Simulation summary

1. FrAg3F6 [P1]: r2SCAN meta-GGA electron effective mass 0.90 m_e
2. scheelite LuNbO4 [I41/a], (001) surface, ending in 2 O over LuNb, from the bulk band edges: r2SCAN meta-GGA CBM depth below vacuum 3.6 eV
3. α-rhombohedral B, point defect Si_B, Wyckoff position 18h (0.14, 0.86, 0.14), at the chemical potential limit most favourable to the defect: r²SCAN with HSE06 band edges formation energy with the Fermi level at midgap 2.53 eV
4. SrCdSbH [P3m1]: DFT (PBEsol) (remark: doubtful) orientationally averaged electronic relative permittivity ε_r,∞ 11.80, isotropically averaged refractive index n(λ → ∞) 3.435
5. PbAt₂ [P6₃mc]: r²SCAN+rVV10 energy above the hull (EAH) 0.0 meV/atom, density 7.79 g/cm^3, ΔH_f (incl. SOC) -0.420 eV per atom
6. Sr₃CoC₃N₃ [P6₃/m], point defect Si_N, at the chemical potential limit most favorable to the defect: r²SCAN with HSE06 band edges (remark: further charges may be stable) defect formation energy of the 0 charge state for E_F at the valence band edge 2.87 eV, defect formation energy of the -1 charge state for E_F at the valence band edge 3.68 eV
7. SrCaO2 [R-3m]: r2SCAN meta-GGA energy above the hull (EAH) 28 meV/atom, cohesive energy 5.46 eV per atom, density 4.30 g/cm^3
8. melt-quenched amorphous 61.3La₂O₃–29BaO–9.7HfO₂ (mol%): r²SCAN+rVV10 (remark: a learned potential made the glass) specific heat capacity in the harmonic approximation at 100 K 0.176 J/g·K, specific heat capacity in the harmonic approximation at 150 K 0.239 J/g·K, specific heat capacity in the harmonic approximation at 200 K 0.280 J/g·K, specific heat capacity in the harmonic approximation at 250 K 0.305 J/g·K, specific heat capacity in the harmonic approximation at 300 K 0.322 J/g·K, specific heat capacity in the harmonic approximation at 400 K 0.341 J/g·K
9. Na3CuCl4 [I-42m]: DFT (PBEsol) lowest Γ-point phonon frequency excluding acoustic modes (imaginary reported as negative) 58.17 cm-1, orientationally averaged electronic relative permittivity ε_r,∞ 2.595, isotropically averaged refractive index n(λ → ∞) 1.611
10. GaSbTe [Pnma]: r²SCAN+rVV10 density 5.86 g/cm^3, formation energy with respect to competing phases 15 meV/atom, cohesive energy 3.04 eV per atom
11. RbAgBi2Br8 [P-1]: HSE06 hybrid DFT calculated monolayer bandgap E_g 2.77 eV
12. MgGa2SiSb4 [I-42m]: MGGAC reciprocal of the direction-averaged inverse hole effective mass 0.212 m_e
13. CdBeGe2N4 [I-4]: HSE06 hybrid DFT calculated energy gap 3.0 eV
14. ordered FrRb₃Te₁.₅Se₀.₅ [Fmm2]: SCAN (remark: doubtful: it includes the strain energy of another functional's geometry) E_form -1.2 eV per atom
15. InSb3 [Cmcm]: r²SCAN+rVV10 product of resistivity and electron mean free path along the least favourable axis 29.8 ×10⁻¹⁶ Ω m²
16. TaCs₃Te₄ [I4̄3m]: HSE06 hybrid DFT calculated energy gap 2.2 eV
17. Fe₂GdSi₂ [I4/mmm]: r2SCAN meta-GGA density 6.84 g/cm^3, formation energy with respect to competing phases -49 meV/atom, cohesive energy 5.08 eV per atom, DOS at E_F 0.27 per eV per atom
18. AgFe3(CO3)4 [R32]: r²SCAN+U ⟨q_Bader⟩(Ag) 0.77 e, ⟨q_Bader⟩(Fe) 1.75 e, ⟨q_Bader⟩(C) 2.39 e, ⟨q_Bader⟩(O) -1.30 e
19. ZnBeS₂ [P3m1], uniaxial [11̄00] strain of -3%, laterally clamped: MACE-MPA-0 (machine-learned potential) strain-induced change in total energy 6.545 meV/atom, stress along the uniaxial loading direction (positive for tension) -4.131 GPa
20. CuRuBa₂N [P4/mmm]: HSEsol volume per atom 24 Å³ per atom
21. Sn₂Sc₆SiTe₃ [C2/m]: r2SCAN meta-GGA average distance between Si and its 6 nearest neighbours 2.749 Å, average distance between Sn and its 6 nearest neighbours 2.884 Å
22. MoLa₆O₁₂ [R3̄], point defect Laᵢ: r²SCAN with HSE06 band edges (remark: further charges may be stable) full width at half maximum of the emission band at 300 K for hole capture at charge +2 0.63 eV
23. Co₅Mg₂GeB₂ [P4/mbm]: r2SCAN meta-GGA product of resistivity and electron mean free path along the least favourable axis 39.2 ×10⁻¹⁶ Ω m²
24. PtNi₂La [R3̄m]: r2SCAN meta-GGA electric field gradient (EFG) V_zz at nickel nuclei -2.53 ×10²¹ V/m², EFG asymmetry parameter η at the Ni site 0.99, Ni NQCC (absolute value) 9.90 MHz, frequency of the uppermost Ni NQR line 5.70 MHz
25. MoS₂ [P6̄m2]: r²SCAN with spin–orbit coupling undoped electrical conductivity over relaxation time at 900 K 0.0033 ×10¹⁸ per Ω m s
26. AlAu₄Mn [C2/m]: r2SCAN meta-GGA elastic tensor component C44 67.5 GPa, elastic tensor component C55 39.5 GPa, elastic tensor component C66 52.6 GPa, elastic tensor component C15 -11.5 GPa, elastic tensor component C25 0.6 GPa, elastic tensor component C35 25.7 GPa
27. WYSr₂O₆ [P2₁/c]: r²SCAN+U shifted to the HSE06 gap RI (λ = 589 nm, ⊥ ab plane) 1.77, refractive index for 589 nm light polarised parallel to the b-axis 1.95, n_a(589 nm) 1.98
28. cubic TiH₂: DFT-LDA volume per atom 7 Å³ per atom; vs experimental value: volume = 7.25 Å³/atom (diffraction)
29. L12 TaCo3 [Pm-3m], Bi substituting for Ta, 1 in 8: r2SCAN meta-GGA unit-cell parameter a 3.618 Å, mean dopant–neighbour distance over the 12 closest atoms 2.612 Å, atomic volume change ΔΩ/Ω_0 1.453 %
30. SrZrO3 [Pnma], N on O's site, site 8d at 0.21 0.54 0.71: r²SCAN with HSE06 band edges (remark: further charges may be stable) zero-phonon line (ZPL) for electron capture at q = 0 3.16 eV, relaxation energy for electron capture in charge state 0 1.25 eV, mean energy of the phonons coupled to electron capture by a center of charge 0 54 meV, lower limit on the Huang–Rhys factor for electron capture by a center of charge 0 23.0, emission peak energy for radiative electron capture in charge state 0 1.91 eV
31. Ni segregated on the Ti site at the C49-TiSi₂(131)/Si(111) contact interface, areal density 1.3 × 10¹⁴ cm⁻²: r2SCAN meta-GGA (remark: another sort of site lies lower; a nearly equal site gives another shift; an idealized interface; this method failed its lab check) E_rel of an interstitial in bulk Si vs. the main interface site 1.15 eV, energy difference, interfacial interstitial minus principal interface site -0.77 eV, substitutional site energy on the Ti site in the first atomic layer of C49-TiSi₂, relative to the main interface site 0.00 eV, ΔE for the interstitial in bulk C49-TiSi₂ vs. the main interface site 0.14 eV, segregation-profile energy at the Ti site in the bulk-like region of C49-TiSi₂, zero at the main interface site 1.31 eV
32. HgAg₂GeTe₄ [I4̄], T = 300 K: r²SCAN+rVV10 lattice thermal conductivity along the a axis 0.44 W/(m·K), phonon thermal conductivity along b 0.44 W/(m·K), κ_ph ∥ c 0.31 W/(m·K)